First-principles data

Q: What does hybrid DFT (HSE06) give for a randomly mixed alloy of Mg2Ge0.743Si0.257 (Fm-3m)?
A: The theoretical band gap is 0.52 eV.

Q: What does DFT (r2SCAN) give for Na3SnSi3O9F (C2/m) (at 300 K)?
A: The lattice thermal conductivity (a) is 2.7 W/(m K), the lattice thermal conductivity (b) is 2.2 W/(m K) and the lattice thermal conductivity (c) is 2.7 W/(m K).

Q: What does DFT (r2SCAN) give for CrGa3 (P42/mnm)?
A: The magnetic moment is 0.00 μB per atom.

Q: What does DFT (r2SCAN) give for K3LiPtO4 (C2/c)?
A: The sizes of spin moments (with spin-orbit coupling, Pt) is 0.60 μB.

Q: What does r2SCAN+D3(BJ) give for C24H22N2O4 (P-1) (remark: doubtful: two programs disagree under rVV10)?
A: The volume is 9.0 Å³ per atom.
In experiments on it, the volume is 9.49 Å³/atom (293 K, diffraction).

Task: estimate the DFT (PBEsol) result for Sr8S2Te5Se (Immm).
Answer: volume 33.0 Å³ per atom

Q: What does r2SCAN+rVV10 with HSE06 band edges give for an interstitial H atom in LaSbS2Br2 (P2_1/c)?
A: The zero phonon line (electron capture at charge 0) is 1.57 eV and the relaxation energy (electron capture at charge 0) is 1.43 eV.

Q: What does RS-DDH give for Zn5Hg3S8 (P3m1)?
A: The theoretical smallest direct gap is 1.412 eV.

Task: estimate the r2SCAN+rVV10 result for melt-quenched amorphous TiO2-Nb2O5-Al2O3-La2O3 (molar ratio 73.4:12:8.9:5.7) (remark: a learned potential made the glass).
Answer: electronic dielectric constant 4.97 and static dielectric constant 26.3

Task: estimate the DFT (PBEsol) result for L10 MnIr (P4/mmm).
Answer: current weighted mean free path at 300 K 14 nm and size of the currents spin polarisation 0.0 %

Task: estimate the DFT (r2SCAN) result for SrIrGe2 (Cmcm) (remark: metallic, and in good metals electrons carry most of the heat).
Answer: bulk over shear modulus 2.82, longitudinal sound speed 4.04 km/s, transverse sound speed 1.98 km/s, mean sound speed 2.23 km/s, Debye temperature 239 K and minimum lattice thermal conductivity 0.58 W/(m K)

Task: estimate the r2SCAN+rVV10 result for Na2U2SnSe6 (C2/m).
Answer: magnetisation 0.15 T and spin polarisation at Fermi level 100 %

Task: estimate the r2SCAN + spin-orbit coupling result for p-type conduction in MgTiIrGa (F-43m) (remark: The undoped crystal's own electrons and holes change the coefficient by 10 μV/K or more up to 10¹⁸ per cm³ at 900 K, and the second set's often at heavier doping and lower temperature too. Those values hang on the gap, and on giving electrons and holes the same relaxation time. HSE06 gives these bands a gap of 1.49 eV).
Answer: Seebeck coefficient at 900 K (doping 1e+18 per cm³) 534 μV/K, Seebeck coefficient at 900 K (doping 1e+19 per cm³) 606 μV/K, Seebeck coefficient at 900 K (doping 1e+20 per cm³) 417 μV/K and Seebeck coefficient at 900 K (doping 1e+21 per cm³) 235 μV/K

Q: What does r2SCAN+U give for MnSnO4 (I4_1md)?
A: The mean spins with what they induce (Mn) is 3 μB.

Q: What does r2SCAN+rVV10 give for rock salt sodium bromide (Fm-3m)?
A: The gap slope with pressure is 144 meV/GPa, the theoretical gap slope with log volume is -3.49 eV, the theoretical least direct gap slope with log volume is -3.49 eV and the hydrostatic bulk modulus is 24.3 GPa.
Experimentally, NaBr (Fm-3m) has a pressure slope of the gap of 138 meV/GPa (NaCl structure, from exciton energy shift) and a bulk modulus of 19.6 GPa (single crystal, 298 K, from single-crystal elastic constants).

Task: estimate the PBEsol+DMFT result for molybdenum iron boride (P4/mbm) (+0.8% biaxial strain in the (110) plane).
Answer: largest lasting moment of a d shell in the paramagnet 1.628 μB and largest instantaneous moment of a d shell 2.216 μB